DFT results

r2SCAN+U predicts that BaSr2Fe2O6 [I4/mmm] has a vibrational entropy at 50 K of 19 J/(mol K), a vibrational entropy at 100 K of 74 J/(mol K), a vibrational entropy at 200 K of 183 J/(mol K), a vibrational entropy at 298 K of 268 J/(mol K), a vibrational entropy at 600 K of 442 J/(mol K) and a vibrational entropy at 1000 K of 579 J/(mol K). r2SCAN gives Mg4Zr [I4/mmm] a convex hull distance ΔE_hull of 16 meV/atom, a crystal binding energy relative to isolated atoms of 2.50 eV per atom, a density of states at the Fermi energy of 0.48 per eV per atom, an unrenormalised electronic heat capacity coefficient of 5.70 mJ/(mol K²) and a theoretical density of 2.81 g/cm^3. r2SCAN gives Pt3SnBi2 [Cmcm] a convex hull distance ΔE_hull of 16 meV/atom, a crystal binding energy relative to isolated atoms of 4.52 eV per atom, a density of states at the Fermi energy of 0.42 per eV per atom, an unrenormalised electronic heat capacity coefficient of 5.88 mJ/(mol K²), a theoretical density of 14.02 g/cm^3 and an E_form (SOC) of -0.278 eV per atom. r2SCAN predicts that HfCo5 [Cmmm] has a convex hull distance ΔE_hull of 116 meV/atom, a crystal binding energy relative to isolated atoms of 5.05 eV per atom, a density of states at the Fermi energy of 0.63 per eV per atom, an unrenormalised electronic heat capacity coefficient of 8.88 mJ/(mol K²), a theoretical density of 10.72 g/cm^3 and an E_form (SOC) of -0.058 eV per atom. r2SCAN predicts that Y5Ge3S [P63/mcm] has a convex hull distance ΔE_hull of 21 meV/atom, a crystal binding energy relative to isolated atoms of 5.20 eV per atom, a density of states at the Fermi energy of 0.44 per eV per atom, an unrenormalised electronic heat capacity coefficient of 9.36 mJ/(mol K²) and a theoretical density of 5.45 g/cm^3. PBEsol+DMFT gives Co3Ni3Pt2 [Pmmm] (1/1 superlattice) an electronic specific heat coefficient of 164.64 mJ/(mol K²). r2SCAN gives Y2NiAs2 [P63/mmc] a convex hull distance ΔE_hull of 36 meV/atom, a crystal binding energy relative to isolated atoms of 5.14 eV per atom, a density of states at the Fermi energy of 0.24 per eV per atom, an unrenormalised electronic heat capacity coefficient of 2.80 mJ/(mol K²) and a theoretical density of 6.22 g/cm^3. r2SCAN predicts that NiZnAl4 [I41/amd] has a convex hull distance ΔE_hull of 9 meV/atom, a crystal binding energy relative to isolated atoms of 3.68 eV per atom, a density of states at the Fermi energy of 0.30 per eV per atom, an unrenormalised electronic heat capacity coefficient of 4.26 mJ/(mol K²) and a theoretical density of 4.01 g/cm^3. PBEsol+DMFT gives Sc2FeCuCo4C2 [I4/mmm] an electronic specific heat coefficient of 23.31 mJ/(mol K²). r2SCAN+rVV10 gives Pt2IrS6 [C2/m] a convex hull distance ΔE_hull of 83 meV/atom, a crystal binding energy relative to isolated atoms of 4.65 eV per atom, a density of states at the Fermi energy of 0.45 per eV per atom, an unrenormalised electronic heat capacity coefficient of 9.45 mJ/(mol K²), a theoretical density of 7.46 g/cm^3 and an E_form (SOC) of -0.398 eV per atom. r2SCAN+rVV10 predicts that a-SiC:H (26 at.% Si, 56 at.% C and 18 at.% H, 2.434 g/cc) (remark: a learned potential made the glass) has a vibrational entropy at 300 K of 0.971 k_B per atom and a ZPVE of 154 meV/atom. r2SCAN+rVV10 gives SiSe2F5 [C2/m] a convex hull distance ΔE_hull of 56 meV/atom, a crystal binding energy relative to isolated atoms of 4.19 eV per atom, a density of states at the Fermi energy of 0.11 per eV per atom, an unrenormalised electronic heat capacity coefficient of 2.00 mJ/(mol K²) and a theoretical density of 3.76 g/cm^3. PBEsol+DMFT gives Mo2WSi3C6 [P3m1] an electronic specific heat coefficient of 10.36 mJ/(mol K²). r2SCAN+U gives Sr3BiFe2O9 [P-3m1] a convex hull distance ΔE_hull of 37 meV/atom, a density of states at the Fermi energy of 0.06 per eV per atom, an unrenormalised electronic heat capacity coefficient of 2.2 mJ/(mol K²), a theoretical density of 6.35 g/cm^3 and an E_form (SOC) of -2.135 eV per atom. r2SCAN gives Ni2RhPt [P4/mmm] a convex hull distance ΔE_hull of 25 meV/atom, a crystal binding energy relative to isolated atoms of 5.16 eV per atom, a density of states at the Fermi energy of 1.18 per eV per atom, an unrenormalised electronic heat capacity coefficient of 11.12 mJ/(mol K²), a theoretical density of 13.49 g/cm^3 and an E_form (SOC) of -0.051 eV per atom. r2SCAN+rVV10 gives BiIn3Te4 [I4/mmm] a convex hull distance ΔE_hull of 65 meV/atom, a crystal binding energy relative to isolated atoms of 2.88 eV per atom, a density of states at the Fermi energy of 0.59 per eV per atom, an unrenormalised electronic heat capacity coefficient of 11.20 mJ/(mol K²), a theoretical density of 7.13 g/cm^3 and an E_form (SOC) of -0.321 eV per atom. r2SCAN predicts that MgPdPtIn [F-43m] has a convex hull distance ΔE_hull of 7 meV/atom, a crystal binding energy relative to isolated atoms of 4.21 eV per atom, a density of states at the Fermi energy of 0.36 per eV per atom, an unrenormalised electronic heat capacity coefficient of 3.36 mJ/(mol K²), a theoretical density of 11.02 g/cm^3 and an E_form (SOC) of -0.715 eV per atom. r2SCAN predicts that HgMnIO6 [C2] has a convex hull distance ΔE_hull of 87 meV/atom, a crystal binding energy relative to isolated atoms of 3.24 eV per atom, a density of states at the Fermi energy of 0.09 per eV per atom, an unrenormalised electronic heat capacity coefficient of 1.98 mJ/(mol K²), a theoretical density of 6.94 g/cm^3 and an E_form (SOC) of -0.783 eV per atom. r2SCAN predicts that CaInGa6 [Pmm2] has a convex hull distance ΔE_hull of 90 meV/atom, a crystal binding energy relative to isolated atoms of 2.86 eV per atom, a density of states at the Fermi energy of 0.29 per eV per atom, an unrenormalised electronic heat capacity coefficient of 5.44 mJ/(mol K²) and a theoretical density of 5.78 g/cm^3. PBEsol predicts that zinc-blende BN has a coefficient of linear expansion at 300 K averaged over the three principal axes of 1.628 ×10⁻⁶ K⁻¹, a Grüneisen parameter at 300 K of 0.826, a Cp (300 K) of 16.228 J/(mol K) and an entropy at 298.15 K of 6.626 J/(mol K). Measurements on it find a linear thermal expansion coefficient of 3.5 10⁻⁶/K (cubic) and a heat capacity of 16.6 J/(mol K) (cubic (β)). Measurements on BN (P63/mmc) find a standard entropy of 15 J/(mol K) (298.15 K, evaluated compilation). r2SCAN predicts that ZnRuO4 [P2/c] has a molar heat capacity at constant volume at 50 K of 15.0 J/(mol K), a molar heat capacity at constant volume at 100 K of 45.6 J/(mol K), a molar heat capacity at constant volume at 200 K of 90.0 J/(mol K), a molar heat capacity at constant volume at 298 K of 114.0 J/(mol K), a molar heat capacity at constant volume at 600 K of 138.6 J/(mol K) and a molar heat capacity at constant volume at 1000 K of 145.2 J/(mol K). harmonic phonons in HSE06 (as a correction to r2SCAN's) gives CaZr5O11 [Cmcm] an upper-to-lower edge frequency ratio of the lowest phonon band gap (HSE06, 1 if no gap) of 1, a zero-point vibrational energy calculated with HSE06 of 64.9 meV/atom, a lattice vibrational entropy at 298 K from HSE06 harmonic phonons of 342 J/(mol K) and a heat capacity at 298 K in the harmonic approximation (HSE06) of 328 J/(mol K). r2SCAN gives Pb2YSbO6 [C2/c] a vibrational entropy at 50 K of 35 J/(mol K), a vibrational entropy at 100 K of 91 J/(mol K), a vibrational entropy at 200 K of 189 J/(mol K), a vibrational entropy at 298 K of 266 J/(mol K), a vibrational entropy at 600 K of 422 J/(mol K) and a vibrational entropy at 1000 K of 545 J/(mol K). r2SCAN, quasi-harmonic to first order, at constant pressure, with the electrons' part, if any gives YZr4N4 [I4/m] a CP (r²SCAN, T = 300 K) of 188.1 J/(mol K).